Simulation summary

According to DFT-r2SCAN, CaLaPt8B2 in P6/mmm has a calcium 3d density of states at the Fermi energy per eV per calcium atom of 0.089, a lanthanum 5d density of states at the Fermi energy per eV per lanthanum atom of 0.12, a lanthanum 4f density of states at the Fermi energy per eV per lanthanum atom of 0.027, a platinum 5d density of states at the Fermi energy per eV per platinum atom of 0.30 and a boron 2p density of states at the Fermi energy per eV per boron atom of 0.13.
At the DFT-r2SCAN level, BaLaSbO5 in I4/mmm shows a formation enthalpy of -2.60 eV per atom.
At the DFT-HSE06 level, Si_Zr in zircon (O₄SiZr) shows a zero-phonon line (ZPL) for hole capture at q = -1 of 4.99 eV and a mean phonon energy ħω for hole capture at q = -1 of 57 meV.
According to DD-RSH-CAM, Znᵢ in 6H-SZn (remark: further charges may be stable) has a zero-phonon line (ZPL) for hole capture at q = +1 of 2.80 eV, a Franck–Condon shift for hole capture at charge +1 of 0.78 eV, a peak photon energy emitted if hole capture by the +1 charge state is radiative of 2.03 eV and a PL band width W(300 K) for hole capture by the +1 state of 0.49 eV.
According to DFT-HSE06, In3Al2P5 in C2/m (+2.4% biaxial strain in the (001) plane) has a computed VBM–CBM gap of 0.00 eV. In the lab, In3Al2P5 (alloy, P63mc) shows a band gap of 2.23 eV (nanostructure, 300 K, photoluminescence).
At the DFT-r2SCAN level, La₂Ni₃Ru (01-12) in R-3m, rhombohedral (top layer a half layer of La, then 2 Ni and, on the other side, top layer a half layer of La, then NiRu) shows a mean surface energy γ of 1.19 J m-2 and an average of the principal surface stresses (mean of both faces, tension positive) of 2.0 N/m.
At the DFT-r2SCAN level, MoRu₄Sc₃ in R-3m, rhombohedral shows a ⟨q_Bader⟩(Sc) of 1.51 e, a ⟨q_Bader⟩(Mo) of 0.61 e and a ⟨q_Bader⟩(Ru) of -1.28 e.
At the HSE06 + spin-orbit coupling level, electrons in BaGe₆N₈ in Imm2, orthorhombic shows a Seebeck coefficient S at T = 900 K and doping concentration 1e+18 cm⁻³ of -691 μV/K, a Seebeck coefficient S at T = 900 K and doping concentration 1e+19 cm⁻³ of -493 μV/K, a Seebeck coefficient S at T = 900 K and doping concentration 1e+20 cm⁻³ of -299 μV/K and a Seebeck coefficient S at T = 900 K and doping concentration 1e+21 cm⁻³ of -128 μV/K.